{"formula": "Al1 Ni14 P1", "sg": "P4/mmm, No. 123", "xc": "DFT (r2SCAN)", "convex hull distance ΔE_hull [meV per atom]": 93, "cohesive energy per atom [eV atom⁻¹]": 4.65, "density of states at the Fermi level [per eV per atom]": 1.17, "γ_band [mJ/(mol K²)]": 44.0, "ρ_calc [g/cm^3]": 8.62}
{"formula": "Ga1 Sr1 Zn2", "sg": "Amm2, No. 38", "xc": "DFT (r2SCAN)", "convex hull distance ΔE_hull [meV per atom]": 74, "cohesive energy per atom [eV atom⁻¹]": 2.21, "density of states at the Fermi level [per eV per atom]": 0.37, "γ_band [mJ/(mol K²)]": 3.44, "ρ_calc [g/cm^3]": 5.49}
{"formula": "C40 niobium digermanide", "case": "spin-orbit: if heavy", "measured": "Sommerfeld coefficient = 7.35 mJ/(mol K²) (by heat capacity, on a single crystal)", "xc": "r²SCAN with the coupling to phonons", "electronic heat capacity coefficient calculated with r2SCAN, after any correction for spin-orbit interaction [mJ/(mol K²)]": 7.04}
{"formula": "Gd2 O4 Zn1", "sg": "C2/m, No. 12", "xc": "DFT (r2SCAN)", "vib. entropy (50 K) [J/(mol K)]": 17.5, "vib. entropy (100 K) [J/(mol K)]": 52.5, "vib. entropy (200 K) [J/(mol K)]": 119.0, "vib. entropy (298 K) [J/(mol K)]": 172.2, "vib. entropy (600 K) [J/(mol K)]": 282.1, "vib. entropy (1000 K) [J/(mol K)]": 368.2}
{"formula": "B2 Cu2 Rh5 Si1", "sg": "P4/mbm, No. 127", "xc": "DFT (r2SCAN)", "convex hull distance ΔE_hull [meV per atom]": 28, "cohesive energy per atom [eV atom⁻¹]": 5.59, "density of states at the Fermi level [per eV per atom]": 0.39, "γ_band [mJ/(mol K²)]": 9.1, "ρ_calc [g/cm^3]": 9.69}
{"formula": "Co1 Ni5", "sg": "P2/m, No. 10", "case": "(001) surface plane, thickness t = 12.0 Å", "xc": "PBEsol+DMFT", "γ [mJ/(mol K²)]": 153.48}
{"formula": "La1 O12 W4", "sg": "Im-3m, No. 229", "xc": "r²SCAN+U", "convex hull distance ΔE_hull [meV per atom]": 32, "density of states at the Fermi level [per eV per atom]": 0.20, "γ_band [mJ/(mol K²)]": 8.2, "ρ_calc [g/cm^3]": 7.71}
{"formula": "Au1 Cs2 O1 Zn1", "sg": "P21/m, No. 11", "xc": "r²SCAN+rVV10", "convex hull distance ΔE_hull [meV per atom]": 31, "cohesive energy per atom [eV atom⁻¹]": 2.84, "density of states at the Fermi level [per eV per atom]": 0.11, "γ_band [mJ/(mol K²)]": 1.25, "ρ_calc [g/cm^3]": 6.53, "formation enthalpy with spin-orbit coupling [eV atom⁻¹]": -0.848}